Calculated properties

tetragonal ZrZnGa2 in P4/mmm; r2SCAN, harmonic, at constant volume; constant-volume heat capacity at 298 K (r2SCAN, harmonic approximation) 94.8 J/(mol K)
tetragonal ThRhGe in I41md; r2SCAN, harmonic; r2SCAN ZPE 21.9 meV/atom; vib. entropy (298 K, r2SCAN) 131.1 J/(mol K)
rhombohedral Li2ZnMo2N4 in R-3m; r2SCAN, harmonic, at constant volume; constant-volume heat capacity at 298 K (r2SCAN, harmonic approximation) 153.0 J/(mol K)
hexagonal Hf6Sn2B in P-62m, element: Sn; PBEsol, harmonic; edge ratio ν_high/ν_low of the lowest-frequency vibrational band gap calculated with PBEsol (1 if no gap opens) 1.78; zero-point vibrational energy calculated with PBEsol 29.9 meV/atom; harmonic lattice entropy at 298 K from PBEsol phonons 322.2 J/(mol K); Sn-projected mean phonon frequency from PBEsol 151 1/cm; PBEsol ⟨F⟩ of Sn 172 N/m; Sn RMS thermal displacement per Cartesian direction at 0 K from PBEsol 0.0328 Å
orthorhombic MgNiGe in Pnma, element: Ge; a learned potential, harmonic, on a structure that the potential relaxed and DFT didn't; upper-to-lower edge frequency ratio of the lowest phonon band gap (machine-learning potential, 1 if no gap) 1; vibrational zero-point energy calculated with a machine learning force field 34.6 meV/atom; vibrational entropy at 298 K by a learned potential 91.8 J/(mol K); Ge phonon band center (MLIP) 172 1/cm; 1D u_rms (Ge, 298 K, ML potential) 0.085 Å
orthorhombic SnTeF6 in Fdd2; a learned potential, harmonic, on a structure that the potential relaxed and DFT didn't; upper-to-lower edge frequency ratio of the lowest phonon band gap (machine-learning potential, 1 if no gap) 1.04; vibrational zero-point energy calculated with a machine learning force field 45.0 meV/atom; vibrational entropy at 298 K by a learned potential 246.4 J/(mol K)
C14 SrMg2 in P63/mmc; PET-OMAD-S (machine-learned potential); lowest zone-centre optic mode frequency (negative when imaginary) 55.05 1/cm; mean linear expansion coefficient α at 300 K 27.95 ppm/°C; overall Grueneisen parameter (T = 300 K) 1.558; Cp at 300 K 75.15 J/(mol K); S_298.15 119.70 J/(mol K)
ZrAgAl in F-43m; PET-OMAD, quasi-harmonic to first order, at constant pressure (on a structure that the potential relaxed and DFT didn't); heat capacity at constant pressure at 300 K by a learned potential 70.8 J/(mol K)
chalcopyrite copper gallium telluride (CuGaTe2) in I-42d; PET-OMAD-S (machine-learned potential); mean linear expansion coefficient α at 300 K 8.525 ppm/°C; overall Grueneisen parameter (T = 300 K) 0.919; Cp at 300 K 96.64 J/(mol K); S_298.15 164.00 J/(mol K) [measured: linear thermal expansion coefficient = 6.9 10⁻⁶/K (chalcopyrite, 300 K)]
calcite-type aluminum orthoborate (AlBO3); r2SCAN, harmonic, at constant volume; constant-volume heat capacity at 298 K (r2SCAN, harmonic approximation) 69.0 J/(mol K)
NaLiCl2 in P4/mmm; r2SCAN+rVV10, harmonic; ω_upper/ω_lower of the lowest phonon gap (r2SCAN, 1 if none) 1; r2SCAN ZPE 30.3 meV/atom; vib. entropy (298 K, r2SCAN) 137.2 J/(mol K)
InGaN2 in R3m; PBEsol; S_298.15 79.08 J/(mol K)
Ti3NbC4 in Pm-3m; PET-OMAD-S (machine-learned potential); mean linear expansion coefficient α at 300 K 7.494 ppm/°C; overall Grueneisen parameter (T = 300 K) 1.961; Cp at 300 K 142.80 J/(mol K); S_298.15 110.96 J/(mol K)
rock-salt calcium oxide (CaO); PBEsol; mean linear expansion coefficient α at 300 K 11.82 ppm/°C; overall Grueneisen parameter (T = 300 K) 1.599; Cp at 300 K 42.86 J/(mol K); S_298.15 40.08 J/(mol K) [measured: linear thermal expansion coefficient = 13.5 10⁻⁶/K (273 to 973 K), Grüneisen parameter = 1.35 (300 K), heat capacity = 42.8 J/(mol K), standard entropy = 9.5 cal/(mol K) (298 K, heat capacity measurements)]
tetragonal PtSi39 in I-4, element: Pt; PET-MAD, harmonic, at constant volume, on a structure that the potential relaxed and DFT didn't; harmonic vibrational heat capacity at T = 298 K using a machine-learning force field (MLFF) 804 J/(mol K)
cubic Na4HF3 in Pm-3m; PET-OMAD-S (machine-learned potential); mean linear expansion coefficient α at 300 K 40.07 ppm/°C; overall Grueneisen parameter (T = 300 K) 1.695; Cp at 300 K 178.80 J/(mol K); S_298.15 194.48 J/(mol K)
CsCl-type AlIr; PET-OMAD-S (machine-learned potential); mean linear expansion coefficient α at 300 K 8.390 ppm/°C; overall Grueneisen parameter (T = 300 K) 2.061; Cp at 300 K 45.30 J/(mol K); S_298.15 54.88 J/(mol K)
CaZr(BO3)2 in R-3c; PBEsol, harmonic; edge ratio ν_high/ν_low of the lowest-frequency vibrational band gap calculated with PBEsol (1 if no gap opens) 1.06; zero-point vibrational energy calculated with PBEsol 93.6 meV/atom; harmonic lattice entropy at 298 K from PBEsol phonons 162 J/(mol K); PBEsol harmonic phonon heat capacity CV at 298 K 162 J/(mol K)
Li2MgF4 in C2/m; a learned potential, harmonic, on a structure that the potential relaxed and DFT didn't; upper-to-lower edge frequency ratio of the lowest phonon band gap (machine-learning potential, 1 if no gap) 1; vibrational zero-point energy calculated with a machine learning force field 64.3 meV/atom; vibrational entropy at 298 K by a learned potential 128.8 J/(mol K)
monoclinic Be2MnF6 in C2/c; PET-OMat, harmonic (on a structure that the potential relaxed and DFT didn't); upper-to-lower edge frequency ratio of the lowest phonon band gap (machine-learning potential, 1 if no gap) 1.1; vibrational zero-point energy calculated with a machine learning force field 69.6 meV/atom; vibrational entropy at 298 K by a learned potential 186.3 J/(mol K); harmonic vibrational heat capacity at T = 298 K using a machine-learning force field (MLFF) 167.4 J/(mol K)
orthorhombic ruthenium ditelluride (RuTe2); r2SCAN+rVV10, harmonic, at constant volume; constant-volume heat capacity at 298 K (r2SCAN, harmonic approximation) 70.5 J/(mol K) [measured: RuTe2 (Pa-3): heat capacity = 72.42 J/(mol K) (powder, 298.15 K, adiabatic calorimetry)]
orthorhombic NaC9 in Cmmm; PET-MAD, harmonic (on a structure that the potential relaxed and DFT didn't); upper-to-lower edge frequency ratio of the lowest phonon band gap (machine-learning potential, 1 if no gap) 1; vibrational zero-point energy calculated with a machine learning force field 127.8 meV/atom; vibrational entropy at 298 K by a learned potential 103 J/(mol K); harmonic vibrational heat capacity at T = 298 K using a machine-learning force field (MLFF) 120 J/(mol K)
D022 titanium trialuminide (TiAl3); PET-OMAD-S (machine-learned potential); S_298.15 91.24 J/(mol K) [measured: standard entropy = 94.6 J/(mol K) (γ, 298 K)]
orthorhombic NiSi4P3 in Pmm2; a learned potential, quasi-harmonic to first order, at constant pressure, on a structure that the potential relaxed and DFT didn't; heat capacity at constant pressure at 300 K by a learned potential 161.6 J/(mol K)